{"formula": "cubic Rb₂NbCl₆", "sg": "Fm3̄m", "case": "substitutional Sb impurity at the Nb site, substitution level 1/4", "xc": "vdW-DF3-opt1", "remark": "doubtful: the average over energy may be far from the value at the Fermi level itself, and can even change the other way", "density of states within about 0.4 eV of the Fermi level [states/eV per atom]": 0.597}
{"formula": "MgAg3Ga2", "sg": "Cmmm", "xc": "r2SCAN", "states at the Fermi level [per eV per atom]": 0.30}
{"formula": "rhombohedral MgS", "sg": "R3m", "case": "n-type carriers", "xc": "HSE06+SOC", "highest power factor over relaxation time (300 K) [×10¹⁰ W/(m K² s)]": 2.1}
{"formula": "monoclinic KCrP₂Se₄S₃", "sg": "C2", "xc": "HSE06", "calculated band gap [eV]": 2.62}
{"formula": "tetragonal PrPd₄Sb₂", "sg": "P4₂/mnm", "xc": "r2SCAN", "energy of formation [eV/atom]": -0.76}
{"formula": "orthorhombic YMnInS₃", "sg": "Cmcm", "xc": "r2SCAN shifted to the HSE06 gap", "calculated onset above band gap [eV]": 0.26, "onset of direct absorption at 10 per μm [eV]": 2.96, "direct absorption at 589 nm [per μm]": 0.00, "efficiency of an ideal solar cell 0.5 μm thick by direct absorption [%]": 8.8}
{"formula": "β-(Al₀.₂₅Ga₀.₇₅)₂O₃/β-AlIn₀.₂₅Ga₀.₇₅O₃ heterostructure, pseudomorphic on β-Ga₂O₃(010)", "xc": "a dielectric-dependent hybrid+SOC", "remark": "this method failed a lab check: barrier for holes", "hole barrier from the first layer into the second [eV]": 0.142}
{"formula": "scheelite-type YVO₄", "case": "-3% equibiaxial strain in (100)", "xc": "r2SCAN", "lattice constant c [Å]": 10.87, "density [g/cm³]": 4.935, "mean distance to the nearest neighbour [Å]": 1.817, "shortest distance from V to its first shell of neighbours [Å]": 1.707, "longest distance from V to its first shell of neighbours [Å]": 1.730, "strain normal to the (100) plane [%]": 3.006, "expt.": "unstrained YVO4 (I41/a): a = 5.04, c = 11.24 Å (powder, X-ray diffraction); unstrained YVO4 (zircon, I41/amd): density = 4.23 g/cm³ (single crystal)"}
{"formula": "Sr3MgCoO6", "sg": "C2/c", "xc": "r2SCAN+U", "remark": "without LO-TO splitting", "top optical phonon [cm-1]": 608}
{"formula": "NiAl3", "sg": "Cmcm", "xc": "r2SCAN", "field gradient Vzz (Ni) [×10²¹ V/m²]": -2.58, "field gradient's asymmetry (Ni)": 0.40, "quadrupole coupling size (Ni) [MHz]": 10.1, "highest NQR line (Ni) [MHz]": 5.19}
{"formula": "tetragonal HfRhPtGa", "sg": "I4̄m2", "xc": "r2SCAN", "reflectance (450 nm) [%]": 52, "reflectance (550 nm) [%]": 55, "reflectance (633 nm) [%]": 55, "reflectance (650 nm) [%]": 54}
{"formula": "γ-PbGe₄O₉", "xc": "r2SCAN", "elastic Debye temperature [K]": 416.2}
{"formula": "trigonal MoFe₃Al₂", "sg": "P3̄m1", "xc": "r2SCAN", "energy of formation [eV/atom]": -0.11}
{"formula": "monoclinic BiRhO₃", "sg": "C2/m", "xc": "r2SCAN", "electrons per atom (filled shells, Bi 6s)": 1.7, "band centre from the valence band top (filled shells, Bi 6s) [eV]": -9.73, "electrons per atom (filled shells, Bi 6p)": 1.4, "band centre from the valence band top (filled shells, Bi 6p) [eV]": -4.87, "electrons per atom (filled shells, Rh 4d)": 7.3, "band centre from the valence band top (filled shells, Rh 4d) [eV]": -2.72}
{"formula": "hexagonal SiS₂", "sg": "P6₃/mmc", "xc": "RPA@r2SCAN", "energy relative to the I4/mcm structure [meV/atom]": 575.4}
{"formula": "tetragonal SnGeO₂", "sg": "P4mm", "xc": "LDA", "volume [Å³/atom]": 14.8}